Computed values

According to r2SCAN+rVV10, BaPd$_2$Sb$_2$ in I4/mmm, #139 has a states at the Fermi level per eV per atom of its element (Ba 5d) of 0.37, a states at the Fermi level per eV per atom of its element (Pd 4d) of 0.28, a states at the Fermi level per eV per atom of its element (Sb 5s) of 0.041 and a states at the Fermi level per eV per atom of its element (Sb 5p) of 0.40.
At the r2SCAN level, Hf$_2$TiIr$_3$ in Immm, #71 shows a states at Fermi level with spin-orbit coupling of 0.38 per eV per atom and a cohesive energy with spin-orbit coupling of 7.02 eV/atom.
At the r2SCAN level, LiNbO3-type magnesium titanate in R3c, #161 (-1% strain applied along the [0001] axis) shows a lowest optical phonon at the zone centre (negative if imaginary) of 254.5 cm⁻¹, a mean lattice thermal conductivity at 300 K of 13.48 W/(m K), a lattice thermal conductivity across the c axis at 300 K of 13.55 W/(m K), a lattice thermal conductivity along the c axis at 300 K of 13.33 W/(m K) and a mean lattice thermal conductivity at 300 K with a single isotope of each element of 13.65 W/(m K). When unstrained MgTiO3 (R-3) is measured, the thermal conductivity is 7.53 W/(m K) (commercial dielectric ceramic grade) and the thermal conductivity is 6.7 W/(m K) (ceramic, 298 K, 1.7% porosity).
At the r2SCAN level, Ba$_2$Zn$_3$In$_5$ in P$\bar{4}$m2, #115 shows a field gradient Vzz (Ba) of 3.61 ×10²¹ V/m², a field gradient's asymmetry (Ba) of 0.25, a quadrupole coupling size (Ba) of 20.6 MHz and a highest NQR line (Ba) of 10.4 MHz.
At the r2SCAN+U level, UPu$_2$F$_8$ in C2/m, #12 shows a magnetisation of 0.81 T and a spin polarisation at Fermi level of 100 %.
At the PBEsol level, YAgSi in P63/mmc shows a bulk modulus of 96 GPa.
According to r2SCAN with HSE06 band edges, V$_{O}$ in calcium indate in Fd$\bar{3}$m, #227 (remark: further charges may be stable) has a zero phonon line (hole capture at charge +1) of 2.10 eV, a relaxation energy (hole capture at charge +1) of 0.76 eV, a mean phonon energy (hole capture at charge +1) of 46 meV, a lower bound on the Huang Rhys factor (hole capture at charge +1) of 16.3, a classical barrier to nonradiative capture (hole capture at charge +1) of 0.60 eV and an emission peak if radiative (hole capture at charge +1) of 1.35 eV.
At the r2SCAN level, Mg$_{12}$ZnGa$_3$ in P4/mmm, #123 shows a mean Bader basin volume (Mg) of 10.0 Å³, a mean Bader basin volume (Zn) of 40.6 Å³ and a mean Bader basin volume (Ga) of 50.8 Å³.
At the r2SCAN level, CoNi$_3$ in I4/mmm, #139 shows an absorption of a small sphere in water (400 to 700 nm) of 12 μm²/μm³ and an absorption of a small sphere in water (700 to 1350 nm) of 3.7 μm²/μm³.
According to PBE+D3, B1 sodium fluoride (remark: without LO-TO splitting) has a highest zone-center phonon of 250 cm⁻¹. In the lab, it shows a highest zone-centre phonon of 250.5 cm⁻¹.
At the r2SCAN+rVV10 level, wurtz-stannite Cu$_2$CdSiS$_4$(110)/hexagonal ZnO(10$\bar{1}$0) shows a work of separation of 0.657 J/m², a shortest distance across of 1.85 Å and an interface dipole of -0.194 eV.
At the r2SCAN+U level, bismuth manganite in Cc, #9 shows a magnetic moment of 0.80 μB per atom. Experiment gives BiMnO3 (monoclinic distorted perovskite, C2/c) a saturation moment per atom of 0.72 μB (ceramic, 5 K, magnetometry).
According to r2SCAN, SrIr$_2$B$_2$(111) in Fddd, #70 (terminated by Sr over B) has a surface energy of 1.30 J/m².
According to r2SCAN, Ca2Ag4Zn5 in Fmmm has a plasma frequency of 5.24 eV, a rms Fermi velocity of 6.62 ×10⁵ m/s, a resistivity times mean free path of 12.9 ×10⁻¹⁶ Ω m², a lowest plasma frequency of 4.96 eV, a highest plasma frequency of 5.51 eV and a resistivity times mean free path along best axis of 11.3 ×10⁻¹⁶ Ω m².
According to r2SCAN+U, AlTi2O5 in Cmcm has a mean Bader charge (Al) of 2.59 e, a mean Bader charge (Ti) of 2.22 e and a mean Bader charge (O) of -1.41 e.
At the r2SCAN level, CsAgSiO$_3$ in C2/m, #12 shows an electron effective mass of 0.76 electron masses.
At the r2SCAN level, MnCuGaAl in Pmmm, #47 shows a colour CIELAB (L*) of 77, a colour CIELAB (a*) of -3, a colour CIELAB (b*) of 5 and a colour CIELAB (C*) of 6.
According to r2SCAN, Zr$_4$Ga$_2$CN in P$\bar{3}$m1, #164 has a field gradient Vzz (Ga) of -16.7 ×10²¹ V/m², a field gradient's asymmetry (Ga) of 0.00, a quadrupole coupling size (Ga) of 68.9 MHz, a highest NQR line (Ga) of 34.5 MHz, a field gradient Vzz (C) of 0.22 ×10²¹ V/m² and a field gradient's asymmetry (C) of 0.00.
According to r2SCAN, Ba$_3$In$_2$Ge$_3$ in Cmcm, #63 has a resistivity times mean free path along worst axis of 138 ×10⁻¹⁶ Ω m².
According to r2SCAN, CaAu2ZnGa2 in P-3m1 has a quadrupole coupling size (Zn) of 5.57 MHz, a highest NQR line (Zn) of 1.67 MHz, a field gradient Vzz (Ga) of 8.12 ×10²¹ V/m², a field gradient's asymmetry (Ga) of 0.00, a quadrupole coupling size (Ga) of 33.6 MHz and a highest NQR line (Ga) of 16.8 MHz.
According to r2SCAN, nickel dicyanamide in P4$_2$/mnm, #136 has a magnetic moment of 0.18 μB per atom.
According to r2SCAN, Sc$_2$Ni$_3$Al$_9$ in C2/c, #15 has a states at the Fermi level per eV per atom of its element (Sc 3d) of 1.14, a states at the Fermi level per eV per atom of its element (Ni 3d) of 0.42 and a states at the Fermi level per eV per atom of its element (Al 3p) of 0.18.
At the HSE06 level, AlGa$_3$Sn$_4$S$_4$ in Pm, #6 shows a density of states within about 0.4 eV of the Fermi level of 0.245 states/eV per atom.
At the r2SCAN with HSE06 band edges level, H$_{i}$ in orthorhombic iron diselenide (growth conditions most conducive to defect formation) shows a formation energy with Fermi level in mid gap of 1.99 eV.
According to r2SCAN+rVV10, cubic AgBr(100)/tetragonal InGaAs$_2$(001) [zincblende (100)] has a work of separation of 0.94 J/m², a shortest distance across of 2.65 Å and an interface dipole of 0.07 eV.
According to SevenNet-l3i5 (machine-learned potential), VSn in P6/mmm has a formation energy of -0.07 eV per atom.
At the r2SCAN shifted to the HSE06 gap level, Li$_4$ICl$_3$ in Pmn2$_1$, #31 shows a refractive index at long wavelengths of 1.66, an electronic permittivity of 2.77, a refractive index at 589 nm of 1.69, a birefringence at long wavelengths of 0.012, a birefringence at 589 nm of 0.013 and a Abbe number of 39.
At the r2SCAN0 level, Ag$_5$Se$_2$Cl in C2/m, #12 ((001) plane strained biaxially by +1.6%) shows a calculated band gap of 2.40 eV.
According to PBEsol+SOC, Fe$_2$Ni in P$\bar{3}$m1, #164 has a magnetic moment of 1.97 μB per atom.
According to r2SCAN+rVV10, TiNbTe$_4$ in P2/m, #10 has an elastic constant (C11) of 93.6 GPa, an elastic constant (C12) of 22.9 GPa, an elastic constant (C13) of 15.1 GPa, an elastic constant (C22) of 97.6 GPa, an elastic constant (C23) of 14.6 GPa and an elastic constant (C33) of 35.7 GPa.
At the PET-OMat-S (machine-learned potential) level, Co$_2$RhAl in P4/mmm, #123 shows a lowest optical phonon at the zone centre (negative if imaginary) of 112.9 cm⁻¹.
At the r2SCAN level, Pd$_8$BiTe$_2$ in C2/m, #12 shows a volume of 17.6 Å³ per atom.